First-principles data

Calculations on Nb₃Ba₅O₁₃ in P6₃/m, no. 176 with r2SCAN yield a density of 4.81 g/cm³, a signed distance to the hull of all other phases (positive above) of 70 meV per atom and an atomization energy per atom of 6.20 eV/atom. Calculations on NiS₂O₈ in R3, no. 146 with r²SCAN+U yield an energy above the hull (EAH) of 165 meV per atom and a density of 2.78 g/cm³. With r²SCAN+SOC, we obtain for SnCO₃ (stannous carbonate) in Pnma, no. 62 an Eg (r2SCAN+SOC) of 4.02 eV. With r²SCAN+U, we obtain for GaNiAgF₆ in P3̄1c, no. 163 (300 K) a κ_lat of 2.0 W m-1 K-1, a κL (isotopically pure) of 2.1 W m-1 K-1, a lattice thermal conductivity of a polycrystal with 100 nm grains of 1.8 W m-1 K-1, a thermal diffusivity of the lattice of 0.79 mm²/s, a volumetric heat capacity at constant volume of 2.60 MJ/(m³ K) and a Cv-weighted anharmonic phonon linewidth as % of frequency of 3.0. Calculations on a Va_{Ta}× center (site 1 of 3) in W₃Ta₃C₂N₄ in P3m1, no. 156 (48-atom supercell, referenced to the pure elements) with HSE06 (remark: doubtful: it includes the strain energy of another functional's geometry) yield a formation energy of 3.63 eV. Calculations on SnCoLa₃ in Pm3̄m, no. 221 (+0.8% isotropic strain within the (111) plane) with HSE06 yield a D(E) averaged from about 0.2 eV below to about 0.2 eV above EF of 0.591 states/eV per atom, a strain energy of 1.261 meV per atom and a half-trace of the in-plane stress tensor (compression negative) of 0.863 GPa. Calculations on 1T-MnSe2 in P-3m1 with r²SCAN+rVV10 yield a shear modulus μ of 20.9 GPa, a Young's modulus E of 53.2 GPa, a Poisson's ratio σ of 0.27, a density of 5.66 g/cm³, a bulk modulus of elasticity of 33.3 GPa and an elastic anisotropy (universal index) of 2.8. Experiment gives MnSe2 (Pa-3) a bulk modulus of 56.1 GPa (powder, synchrotron X-ray diffraction in a diamond-anvil cell). With r2SCAN, we obtain for La2NCl3 in Ibam a valence-band separation Ev1 − Ev2 of 0.06 eV. Calculations on the (100) surface of Ta9NbO25 in I-4 (ending in half a plane of O over TaO) with r2SCAN yield a position of filled surface states above the valence band edge of 0.39 eV and an average surface stress (fxx + fyy)/2 (positive in tension) of 2.0 N/m. With r²SCAN+U, we obtain for Ga₂CoF₉ in C2/m, no. 12 an energy above the hull (EAH) of 37 meV per atom and a density of 3.80 g/cm³. Calculations on NiPtFeMn in P4mm, no. 99 (under 12 GPa) with LDA (remark: not the ground state; doubtful: the cell's symmetry or starting geometry may have kept it from a lower structure) yield a magnetic moment of 1.17 μB/atom. Calculations on a Va_{Zn}× center (14-fold site) in Zn₁₀Co₂Y in C2/m, no. 12 (26-atom host supercell) with r2SCAN yield an avg. 1NN radial relaxation around the defect (+ outward, − inward) of -0.015 angstrom and a largest atomic shift in the host crystal of 0.102 angstrom. Calculations on CsCl-type neptunium monoarsenide in Pm3̄m, no. 221 with r2SCAN yield a real dielectric function ε1(633 nm) of 7.4 and an imaginary relative permittivity (2nk) at 633 nm of 15. Calculations on Tl₃BSe₂S in P2₁/m, no. 11 with r²SCAN+rVV10 yield an energy above the hull (EAH) of 20 meV per atom, an atomization energy per atom of 3.54 eV/atom, a density of 7.30 g/cm³ and a ΔHf (incl. SOC) of -0.361 eV/atom. Calculations on amorphous cobalt-titanium-silicon-boron (74 at.% Co, 5 at.% Ti, 7 at.% Si and 14 at.% B) with r2SCAN (remark: a learned potential made the glass) yield a harmonic lattice specific heat CV at 100 K of 0.231 kJ/(kg K), a harmonic lattice specific heat CV at 150 K of 0.327 kJ/(kg K), a harmonic lattice specific heat CV at 200 K of 0.383 kJ/(kg K), a harmonic lattice specific heat CV at 250 K of 0.417 kJ/(kg K), a harmonic lattice specific heat CV at 300 K of 0.439 kJ/(kg K) and a harmonic lattice specific heat CV at 400 K of 0.465 kJ/(kg K). Calculations on amorphous Ga₃InTe₆ with r²SCAN+rVV10 (remark: a learned potential made the glass; its conductivities tend to be high) yield an amorphous limit of thermal conductivity (Cahill–Pohl) at 300 K of 0.29 W m-1 K-1, a high-temperature amorphous limit of thermal conductivity (Cahill–Pohl) of 0.30 W m-1 K-1, a vL of 2.59 km/s and a transverse sound velocity of 1.46 km/s. With PBEsol, we obtain for Sn₂Co₄CuMn in P4/mmm, no. 123 (+1.5% isotropic strain within the (001) plane) a unit-cell edge length a of 3.975 angstrom, a unit-cell parameter c of 12.95 angstrom, a density of 9.604 g/cm³, a mean NN distance of 2.551 angstrom, a shortest Sn nearest-neighbour distance of 2.550 angstrom and a distance from tin to the furthest atom in its first coordination sphere of 2.811 angstrom. With HSE06+D3, we obtain for C₅H₉F₄Hg₂NO₂ in P1, no. 1 an electron effective mass of 1.33 m₀. Calculations on Bi₃Mg₂Ba₂ in C2/m, no. 12 with r²SCAN+rVV10 yield an effective mass mn* for electrons 20° away from [101] of 0.22 m₀, a conduction-band effective mass along b of 0.24 m₀ and an effective electron mass m*e (∥ [101̄]) of 0.73 m₀. Calculations on HfCuGa in P63mc with MS2 yield a calculated energy band gap of 0.00 eV. With r2SCAN, we obtain for ordered Sc₂Ge₀.₅Si₀.₅N in P6̄m2, no. 187 a λ_dip (reflectance) of 650 nm and a R at the reflectance dip of 50 %. Calculations on C₈H₅CuN₇O₂ in P1̄, no. 2 with r²SCAN+rVV10 yield a nearest-neighbour bond length d(C–H) of 1.08 angstrom, a N–N nearest-neighbor distance of 1.14 angstrom, a nearest-neighbour bond length d(C–O) of 1.26 angstrom, a nearest-neighbour bond length d(C–N) of 1.31 angstrom, a C–C nearest-neighbor distance of 1.38 angstrom and a nearest-neighbour bond length d(Cu–O) of 1.94 angstrom. With HSE06, we obtain for a (001) slab of NiBaGe (around 8 Å in thickness, indices relative to the ordered structure's axes) a D(E) averaged from about 0.2 eV below to about 0.2 eV above EF of 0.435 states/eV per atom. Calculations on a Va_{Ir}× center in γ-brass Zn₁₁Ir₂ (Ir-rich conditions) with r2SCAN yield a formation energy of 1.58 eV.